What is the first electron affinity of arsenic? It is 0.80 eV. The element selenium has a first electron affinity of 2.02 eV. Bromine has a first electron affinity of 3.36 eV. Krypton has no positive first electron affinity: its atomic anion is unbound. The first electron affinity of the rubidium atom is 0.49 eV. The first electron affinity of the strontium atom is 0.052 eV.